Calculated properties

Within the RPA on formation and cohesion (on PBEsol's orbitals), YIrSn [No. 189] (remark: from white Sn) is found to have a formation energy by the RPA of -0.94 eV per atom.
Within the RPA on formation and cohesion (on PBEsol's orbitals), SbAs3 [No. 146] is found to have a formation energy by the RPA of 0.05 eV per atom.
Measurements on Ni2TiSn (Fm-3m) find a formation enthalpy of -187 kJ/mol, or -0.485 eV/atom (298 K, direct reaction calorimetry). Within the RPA on formation and cohesion (on PBEsol's orbitals), Ni2TiSn [Fm-3m] (remark: from hcp Ti and white Sn) is found to have a formation energy by the RPA of -0.48 eV per atom.
LiZnBN2 [No. 119] was studied in the RPA on formation and cohesion (on PBEsol's orbitals), where its formation energy by the RPA equals -0.65 eV per atom and its cohesive energy by the RPA equals 4.18 eV per atom.
In experiments on BaAl4 (I4/mmm), the formation enthalpy is -28 kcal/mol, or -0.243 eV/atom (298 K). Within the RPA on formation and cohesion (on PBEsol's orbitals), BaAl4 [No. 139] is found to have a formation energy by the RPA of -0.32 eV per atom and a cohesive energy by the RPA of 3.23 eV per atom.
Within the RPA on formation and cohesion (on PBEsol's orbitals), ScPtZn2 [No. 59] is found to have a formation energy by the RPA of -0.72 eV per atom.
Within the RPA on formation and cohesion (on PBEsol's orbitals), Li3Sn [No. 225] (remark: from white Sn) is found to have a formation energy by the RPA of -0.41 eV per atom.
As measured, NbH2 (Fm-3m) has a cohesive energy of 4.13 eV per atom. delta-NbH2 was studied in the RPA on formation and cohesion (on PBE's orbitals), where its formation energy by the RPA equals -0.21 eV per atom and its cohesive energy by the RPA equals 4.04 eV per atom.